| Compound | Space group | Functional | Result | lab value |
|---|---|---|---|---|
| Al2CuRh | P4/mmm, no. 123 | PBEsol | lowest optical phonon at the zone centre (negative if imaginary) 133.2 cm⁻¹; resistivity from phonons at 300 K (in the basal plane) 11.35 μΩ cm; resistivity from phonons at 300 K (along c) 8.827 μΩ cm; electron-phonon coupling constant λ 0.421; electrons' mean free path at 300 K 16.43 nm | - |
| MgCuIn | Pnma | r²SCAN | volume 18.4 Å³/atom | - |
| tetragonal lithium metaborate | - | PET-OMAD-S (machine-learned potential) | volume 7.2 Å³/atom | LiBO2 (P21/c): volume = 9.26 Å³/atom (diffraction) |
| aluminium antimonate | Cmmm, no. 65 | HSE06 | net moment 0.00 μB/atom | - |